Within r²SCAN+rVV10, VOF3 (P21/c, no. 14) is found to have a max. phonon frequency of 1148 1/cm, a zone-center wavenumber νLO of the highest longitudinal mode of 1148 1/cm, a DOS-weighted average phonon frequency ωav of 366 1/cm, an equivalent Debye temperature for the first phonon frequency moment of 703 K, a largest phonon band gap of 313 1/cm and a zero-point energy of 68.1 meV atom⁻¹.
Within LDA, Zr4IrPt3Au4 (Amm2, no. 38) is found to have a calculated density of 15.53 g/cm3, a decomposition energy (negative if stable) of 22 meV atom⁻¹ and an electronic DOS g(EF) of 0.32 per eV per atom.
Within r²SCAN+rVV10, Fm-3m Au(111) on P21/m TiS3(001), fit 2 (remark: this method failed a lab check: work of separation) is found to have an ideal work of separation of 0.633 J m-2.
Ca2Pd3Ag (P63/mmc, no. 194) was studied in r2SCAN, where its mean density of states in a window of roughly ±0.4 eV centred on EF equals 0.384 states/eV per atom.
K4ZnSeS2 (P-1, no. 2) was studied in HSE06, where its atomic volume equals 29.2 Å³ per atom.
Within HSE06, Tm on Ca's site in Ca3Al2As4 (C2/c) (site 4e at 0 0.1 0.25) (remark: 4f levels left out) is found to have an E(0/1+) - E_VBM of 1.64 eV and an E_CBM - E(0/1+) of 0.09 eV.
Within r²SCAN+rVV10, Ca4SiBr4 (C2/m) is found to have a first-neighbor distance r(Ca–Si) of 2.81 angstrom and a first-neighbor distance r(Ca–Br) of 2.97 angstrom.
Within r2SCAN, cubic spinel ZnIn2O4 (evaluated at temperature T = 300 K) is found to have a cubic anharmonic force as a percentage of the harmonic force at classical thermal displacements of 17, a percent 4-phonon contribution to τ⁻¹ of heat-carrying phonons of 6 and a Wigner coherence term as a percentage of total κL of 2.
Within r2SCAN, the (001) surface of Co2Al9 (P21/c) (ending in Al over 3 Al) is found to have a work function of 4.10 eV.
Mg2Ir2Sn (C2/c, no. 15) was studied in r2SCAN, where its absorptive part ε2 of the interband dielectric function averaged from 800 to 2500 nm equals 31.
BaAg2SeS (I4cm, no. 108) was studied in r²SCAN+rVV10 shifted to the HSE06 gap, where its computed E_onset − Eg equals 0.08 eV, its photon energy at which the direct absorption coefficient reaches 10 μm⁻¹ equals 3.04 eV, its optical absorption coefficient for vertical transitions at a wavelength of 589 nm equals 4.7 per μm and its photovoltaic efficiency limit of a 0.5 μm film from direct optical transitions equals 26.2 %.
LuSc2S3 (P-3m1, no. 164) was studied in PBEsol, where its mean density of states in a window of roughly ±0.2 eV centred on EF equals 0.464 states/eV per atom, its Voigt–Reuss–Hill shear modulus equals 57.20 GPa, its E_VRH equals 146.2 GPa, its elastic modulus C11 equals 183.0 GPa, its elastic modulus C12 equals 56.44 GPa and its elastic modulus C13 equals 89.32 GPa.
an InOCl/GeSe heterobilayer was studied in r²SCAN+rVV10 with HSE06 band edges (remark: this method failed a lab check: barrier for holes), where its valence band offset Ev(GeSe) − Ev(InOCl) equals 3.70 eV.
ScPt2Al4 (Pnma, no. 62) was studied in r2SCAN, where its bare intraband plasma frequency ħω_p equals 4.11 eV, its minimum Drude plasma frequency over polarization directions equals 2.10 eV, its lowest plasmon excitation energy equals 17.73 eV, its −Re(ε)/Im(ε) at a wavelength of 633 nm equals 0.15, its solar absorptance of an opaque sample equals 40 % and its T_vis of a 10 nm film equals 28 %.
Within PET-OMat-S (machine-learned potential), CaCrMnP2 (I-4m2, no. 119) (+3% biaxial strain in (100), no Poisson relaxation) (remark: without LO-TO splitting) is found to have a highest-frequency Γ mode without LO–TO splitting of 379 1/cm.
Within r²SCAN with spin–orbit coupling, hole transport in BaZn2Sb2 (Pnma, no. 62) (remark: The undoped crystal's own electrons and holes change the coefficient by 10 μV/K or more up to 10¹⁹ per cm³ at 300 K, up to 10²⁰ at 600 K and up to 10²⁰ at 900 K, and the second set's often at heavier doping and lower temperature too. Those values, of which some even have their sign reversed, hang on the overlap, and on giving electrons and holes the same relaxation time. r2SCAN can close a real gap. HSE06 gives these bands a gap of 0.05 eV) is found to have a max. power factor/τ (T = 300 K) of 3.4 ×10¹⁰ W/(m K² s), a max. power factor/τ (T = 600 K) of 11 ×10¹⁰ W/(m K² s) and a max. power factor/τ (T = 900 K) of 19 ×10¹⁰ W/(m K² s).
Within r2SCAN, K2IF7 (C2/c) is found to have an I quadrupolar coupling magnitude of 104 MHz and a highest pure quadrupole resonance frequency of iodine of 28.7 MHz.
Within LDA, Ti4SnSiC2 (P-6m2, no. 187) (under uniaxial strain of +0.5% in the [11-20] direction) is found to have a mean density of states in a window of roughly ±0.2 eV centred on EF of 0.415 states/eV per atom.
A neutral native chromium interstitial (Cr_i) in A-site-ordered spinel CuGaCr4S8 (periodic cell with 28 atoms) was studied in BEEF-vdW (remark: not the ground state; doubtful: the moment doesn't fit the electron count, so bands are partly filled on this k-mesh), where its computed energy of the lowest unoccupied state relative to the highest occupied state equals 0.000 eV.
Within HSE06, Hg vacancy in wurtzite-stannite Cu2HgGeS4 (Pmn21) (remark: further charges may be stable) is found to have an E(1-/0) - E_VBM of 0.05 eV, an E_CBM - E(1-/0) of 1.13 eV, an E(2-/1-) - E_VBM of 0.20 eV and an E_CBM - E(2-/1-) of 0.99 eV.
RuOsTe4 (P2/m) was studied in HSE06, where its computed bandgap equals 1.05 eV.
Within r²SCAN+rVV10, the CaO2H2(0001) (P-3m1)/PbSe(100) (Fm-3m) interface is found to have an ideal work of separation of 0.376 J m-2, a minimum distance across the interface d_min of 2.45 angstrom and an interfacial dipole energy of -1.06 eV.
LaVO4 (P21/c) was studied in r²SCANh, where its cell parameter a equals 6.712 angstrom, its b lattice parameter equals 7.276 angstrom, its cell length c equals 8.387 angstrom and its β equals 125.73 deg. In the lab, it shows b = 7.276, c = 6.724 Å (monoclinic monazite, 300 K, P21/n setting, powder XRD, on the paper's own axes).
Within r²SCAN+rVV10, C11H10Cu2I2N2S (P-1, no. 2) is found to have a first-neighbor distance r(H–C) of 1.08 angstrom, a first-neighbor distance r(N–C) of 1.34 angstrom, a C–C nearest-neighbor distance of 1.38 angstrom, a first-neighbor distance r(C–S) of 1.76 angstrom, a first-neighbor distance r(N–Cu) of 1.99 angstrom and a first-neighbor distance r(Cu–I) of 2.57 angstrom.